Formula, Space group, System, Theory, Remark, Result, experiment
Zr5Sb4, "P6_3/mcm, no. 193", -, r2SCAN+rVV10, -, highest plasma frequency of any direction 3.99 eV; difference between the highest and the lowest plasma frequency 1.49 eV, -
Lu2ZrS4, "Cmmm, no. 65", -, r²SCAN, -, volume 21 Å³/atom, -
MgHgSb, Pnma, no spin, r²SCAN, -, density 7.47 g/cm³; cohesive energy 1.73 eV/atom; states at Fermi level 0.35 per eV per atom, -
Na2ZrS3, "C2/m, no. 12", -, r2SCAN+rVV10, -, formation energy -1.7 eV/atom, -
HfCo2OsB2, P6/mmm, -, r²SCAN, -, formation energy -0.5 eV/atom, -
C15 HfW2, -, -, PET-OMat-S (machine-learned potential), -, volume 18 Å³/atom, volume 18.28 Å³/atom (diffraction)
B3 BeTe, -, +2% strain applied along the [111] axis, HSE, -, computed band gap 2.6 eV, unstrained BeTe (F-43m): band gap 2.8 eV
CsAuS, "Pmma, no. 51", -, HSE, -, computed least direct gap 2.44 eV, -
B2 TiRu, -, -, GGA-PBE, -, volume 15 Å³/atom, volume 14.47 Å³/atom (diffraction)
AlB2-type YB2, -, +2% strain applied along the [11-20] axis, GGA-PBEsol, -, lattice constant a 3.286 Å; lattice constant c 3.807 Å; density 5.101 g/cm³; mean distance to the nearest neighbour 2.145 Å; shortest distance from B to its first shell of neighbours 1.875 Å; longest distance from B to its first shell of neighbours 1.924 Å, "unstrained YB2 (AlB2 type, P6/mmm): density 5.07 g/cm³ (calculated from lattice constants, X-ray density); unstrained YB2 (hexagonal, P6/mmm): a = 3.298, c = 3.843 Å"
Mg5TlGa2, "I4/mcm, no. 140", -, r²SCAN, -, density 4.54 g/cm³; energy above competing phases 23 meV/atom; cohesive energy 2.15 eV/atom; states at Fermi level 0.37 per eV per atom, -
alpha-NaMnO2, "C2/m, no. 12", "double counting: following, kelvin: 600", PBEsol+DMFT at 600 K, -, "magnetic ions' share of the states at the poorer edge of the gap by DMFT, taken as 0 if there is no gap or a wide band sets it 67 %", -
NiWMoAl, "F-43m, no. 216", -, GGA-PBEsol, -, bulk modulus 223 GPa, -
"WSe2, doped with 10^20.65 cm⁻³ Nb, grown at 1100 °C with anion share 0.6", -, -, VASP (PBEsol with hybrid band edges), -, log10 of the holes per cm³ 20.65; acceptor level 0.139 eV; supersaturation -0.139 eV, -
Al(SCN)S, "Pmn2_1, no. 31", -, r2SCAN+rVV10, -, "lowest optical vibration 39 cm⁻¹; highest vibration at Γ, with the longitudinal shift 2171 cm⁻¹; total width of the hyperbolic ranges 251 cm⁻¹; lowest polar vibration 52 cm⁻¹", -
LuPtSn, "P-62m, no. 189", -, PBEsol with the coupling to phonons, -, Sommerfeld coefficient γ 2.95 mJ/(mol K²), -
A15 Nb3Sb, -, external pressure of 6 GPa, DFT-LDA, doubtful, density of states within about 0.2 eV of the Fermi level 0.457 states/eV per atom, -
PtSe2, -, sheet, GGA-PBE, doubtful, hole mass (harmonic mean over directions) 0.732 m_e, -
Tl3BaInI6, "I4mm, no. 107", -, r2SCAN+rVV10, -, density 6.19 g/cm³; energy above competing phases 36 meV/atom; cohesive energy 2.90 eV/atom, -
GaSbO4, "Cmmm, no. 65", -, r²SCAN, -, magnetic moment 0.0 μB/atom, -
RbPaF6, "Fm-3m, no. 225", -, r²SCAN, -, density 3.01 g/cm³; energy above competing phases 31 meV/atom; cohesive energy 5.38 eV/atom, -
ThIrSi, "P6_3/mmc, no. 194", -, isotropic Eliashberg theory in r2SCAN, -, superconducting temperature by isotropic Eliashberg theory in r2SCAN 13.2 K, "ThIrSi (tetragonal, I41md): superconducting temperature 6.5 K"
TlZrS2, P63/mmc, -, r²SCAN, -, formation energy -1.4 eV/atom, -
KCuTe2, "Cccm, no. 66", -, HSE, -, computed band gap 0.2 eV, -
Cu2MoRu, "P4/mmm, no. 123", -, GGA-PBEsol, -, elastic Debye temperature 388.7 K, -
LiNi2F6, "C2, no. 5", -, r2SCAN+U, -, computed band gap 1.0 eV, -
B2 RhY, -, -, DFT-LDA, -, longitudinal speed of sound in a polycrystal 4.647 km/s; transverse speed of sound in a polycrystal 2.126 km/s; elastic Debye temperature 268.1 K, -
CdMn2O4, "I4_1/amd, no. 141", -, r2SCAN+U, -, largest altermagnetic splitting 0.39 eV; mean altermagnetic splitting 0.090 eV, -
P, "Pm-3m, no. 221", -, r2SCAN+rVV10, -, magnetic moment 0.0 μB/atom, -
K2LiFe3Se4, "P2, no. 3", -, r²SCAN, -, density 4.21 g/cm³; energy above competing phases 43 meV/atom; cohesive energy 3.61 eV/atom, -
B2 RuAl, "Pm-3m, no. 221", shear strain of +4.5% between the [110] and [001] directions, r²SCAN, -, lowest optical phonon at the zone centre (negative if imaginary) 293.9 cm⁻¹; electron-phonon coupling constant λ 0.398; electrons' mean free path at 300 K 8.458 nm, -
Pd2CdGa, "P4/mmm, no. 123", -, r²SCAN, -, magnetic moment 0.0 μB/atom, -